Calculated properties

Experimentally, unstrained Mn2GeS4 (orthorhombic, Pnma) has an ordered moment of 4.7 μB (for Mn, 4.2 K). Within LDA, Mn₂GeS₄ [I4̄2m] (fixed Mn₂GeSe₄ cell) is found to have a largest spin moment on one atom of 4.348 μB. Within a dielectric-dependent hybrid + SOC, BiGaO₃/KSbO₃, pseudomorphic on NdGaO₃(001) is found to have a hole barrier from the first layer into the second of 1.343 eV, a calculated first layer's gap of 3.326 eV and a calculated second layer's gap of 1.944 eV. Cr2MnFeN [P4/mmm] was studied in r2SCAN, where its states at the Fermi level per eV per atom of its element (Cr 3d) equals 0.67, its states at the Fermi level per eV per atom of its element (Mn 3d) equals 0.18, its states at the Fermi level per eV per atom of its element (Fe 3d) equals 0.59 and its states at the Fermi level per eV per atom of its element (N 2p) equals 0.075. Bi substituting for Zr (site 1 of 2) in Zr2Ti3NbN6 [P3m1] (1 in 8) was studied in r2SCAN+SOC, where its density of states within about 0.4 eV of the Fermi level equals 0.382 states/eV per atom. Within HSE06, Ba₆Cu₁₁F₃₄ (barium copper fluoride) [P1̄] is found to have a calculated band gap of 4.63 eV. Within SOGGA, Sr₂MnSnO₆ (strontium manganese tin oxide) [I4/m] is found to have a volume of 12.0 Å³/atom. Within r2SCAN, a GaOs/a-Al₂O₃ gate stack (remark: a learned potential made the glass) is found to have a work function of the parted electrode of 4.323 eV and a unrelaxed work of separation of 0.799 J/m². Within HSE06, S on the Hg site (SHg) in HgZnS₂ (mercury zinc sulfide) [P4̄m2] is found to have a transition level above valence band (+1/0) of 0.36 eV and a transition level below conduction band (+1/0) of 1.18 eV. Within MACE-MPA-0 (machine-learned potential), intermetallic BaZrCu [P4/nmm] (remark: doubtful: it relaxed to a cell whose proportions differ from the given one's by over 8%) is found to have a lowest optical phonon at the zone centre (negative if imaginary) of 62.43 cm⁻¹. Within r2SCAN, intermetallic NbFeNi [Imma] is found to have a log moment slope with log volume of 1.56 and a hydrostatic bulk modulus of 190 GPa. Within r2SCAN + SOC, BaCuScTeSe₂ [Cmcm] (remark: The undoped crystal's own electrons and holes change the coefficient by 10 μV/K or more up to 10¹⁸ per cm³ at 600 K and up to 10¹⁹ at 900 K, and the second set's often at heavier doping and lower temperature too. Those values hang on the gap, and on giving electrons and holes the same relaxation time. r2SCAN usually makes a gap too narrow. HSE06 gives these bands a gap of 0.93 eV) is found to have a undoped Seebeck coefficient with scattering by density of states (300 K) of 558 μV/K, a undoped Seebeck coefficient with scattering by density of states (600 K) of 250 μV/K and a undoped Seebeck coefficient with scattering by density of states (900 K) of 155 μV/K. Within r2SCAN, intermetallic V₈Mn [I4/mmm] is found to have a permittivity at 633 nm (ε1) of 1.0 and a permittivity at 633 nm (ε2) of 27. GaGeMoO6 [P42nm] was studied in r2SCAN+U and HSE06, where its static dielectric constant equals 24.6. Pd(001) deposited on La₂SiO₅(100) was studied in r2SCAN+rVV10 with HSE06 band edges, where its electron barrier equals 3.47 eV. Within r2SCAN, the (001) surface plane of ZrVSi (zirconium vanadium silicide) [P4/nmm] is found to have a surface energy of 2.09 J/m2. Within r2SCAN, WFe4Ru [F-43m] is found to have a unscreened plasma energy of free electrons of 3.07 eV, a lowest plasmon of 9.93 eV, a plasmonic quality −ε1/ε2 at 633 nm of 0.07, a sunlight absorbed by an opaque piece of 37 %, a daylight through a 10 nm film of 13 % and a mean interband ε2 from 800 to 2500 nm of 51. The (0001) surface plane of 4H-BaRhO₃ [P6₃/mmc] (Rh termination above BaO₃ and, on the other side, BaO₃ termination above Rh) was studied in r2SCAN, where its mean surface energy equals 1.12 J/m² and its mean tensile surface stress averaged over directions equals -0.2 N/m. Yb6RuO12 [R-3] was studied in r2SCAN, where its states at the Fermi level per eV per atom of its element (Yb 5d) equals 0.021, its states at the Fermi level per eV per atom of its element (Yb 4f) equals 0.86, its states at the Fermi level per eV per atom of its element (Ru 4d) equals 0.25 and its states at the Fermi level per eV per atom of its element (O 2p) equals 0.27. Experimentally, CaSnS3 (orthorhombic, Pnma) has a band gap of 1.72 eV (film). Within r2SCAN+rVV10, CaSnS₃ (calcium tin sulfide) [P2₁/c] is found to have a calculated least direct gap of 1.85 eV and a calculated band gap with spin-orbit coupling of 1.86 eV. Within r2SCAN, InTiS₂ (indium titanium sulfide) [R3̄m] is found to have a bulk modulus of 47 GPa. Within r2SCAN, delta-AlO(OH) [Pmn2₁] is found to have a highest phonon frequency of 2934 cm-1, a highest longitudinal phonon frequency at gamma of 2934 cm-1, a mean phonon frequency of 792 cm-1, a Debye temperature of the mean phonon frequency of 1520 K, a widest phonon gap of 1235 cm-1 and a zero point energy of 147.3 meV/atom. intermetallic WNi₃Pt₁₂ [P4/mmm] was studied in r2SCAN, where its electrons per atom (filled shells, W 5d) equals 4.8, its band centre from the Fermi level (filled shells, W 5d) equals -4.12 eV, its electrons per atom (filled shells, Ni 3d) equals 8.7, its band centre from the Fermi level (filled shells, Ni 3d) equals -1.94 eV, its electrons per atom (filled shells, Pt 5d) equals 8.9 and its band centre from the Fermi level (filled shells, Pt 5d) equals -3.77 eV. Within r2SCAN+rVV10, Ag2ZnSnTeS3 [Cm] (at 300 K) is found to have a lattice thermal conductivity of 0.76 W/(m K), an isotopically pure lattice thermal conductivity of 0.77 W/(m K), a lattice thermal conductivity in 100 nm grains of 0.66 W/(m K), a lattice thermal diffusivity of 0.48 mm²/s, an isochoric heat capacity of 1.59 MJ/(m³ K) and a heat capacity weighted anharmonic linewidth percent of frequency of 5.7. Ca₅TaN₅ (calcium tantalum nitride) [Pbcm] was studied in r2SCAN, where its rms displacement at 298 K (Ca, a) equals 0.082 Å, its rms displacement at 298 K (Ca, b) equals 0.083 Å, its rms displacement at 298 K (Ca, c) equals 0.081 Å, its rms displacement at 298 K (Ta, a) equals 0.063 Å, its rms displacement at 298 K (Ta, b) equals 0.060 Å and its rms displacement at 298 K (Ta, c) equals 0.060 Å. In the lab, TmNiSb (F-43m) shows a band gap of 0.26 eV (polycrystal, 97% dense, Arrhenius fit of the intrinsic resistivity above 750 K). Within HSE06, TmNiSb (thulium nickel antimonide) [F4̄3m] is found to have a calculated band gap of 0.00 eV. Within PBEsol, Fe on the Ni site (FeNi) in GdNi₂O₄ (gadolinium nickel oxide) [I4₁/a] (1 out of 8) is found to have a lattice constant a of 5.580 Å, a lattice constant c of 9.524 Å, a mean distance from the doped site to its 4 nearest neighbours of 1.835 Å and a change in volume per atom of 0.354 %. Within HSE06 + SOC, K₂PdSe₂ (potassium palladium selenide) [Immm] is found to have a undoped carriers of each sign (900 K) of 1.2e+16 per cm³. Ba₃SiS₅ [I4/mcm] was studied in r2SCAN+rVV10, where its electron mass (in the ab plane) equals 1.6 m_e and its electron mass (along c) equals 0.87 m_e. A neutral missing O atom (VO) (next to 2 Fe and 2 Ni) in inverse spinel NiFe₂O₄ [Imma] (supercell size: 28 atoms) was studied in r2SCAN, where its net spin moment of the cell equals 46 μB and its largest spin moment on one atom equals 4.074 μB. The (112̄2) surface plane of hexagonal ZrO was studied in r2SCAN, where its surface energy equals 1.77 J/m2. Within r2SCAN+rVV10, TlAg₂TcCl₈ (thallium silver technetium chloride) [P1̄] is found to have an electrons per atom (filled shells, Tl 6s) of 1.6, a band centre from the valence band top (filled shells, Tl 6s) of -4.72 eV, an electrons per atom (filled shells, Tl 6p) of 1.1, an electrons per atom (filled shells, Ag 4d) of 9.9, a band centre from the valence band top (filled shells, Ag 4d) of -2.31 eV and an electrons per atom (filled shells, Tc 4d) of 5.2. Within r2SCAN, the (111) surface of ScNi2Al [Fm-3m] (ending in Sc over Ni) is found to have a work function of 2.65 eV.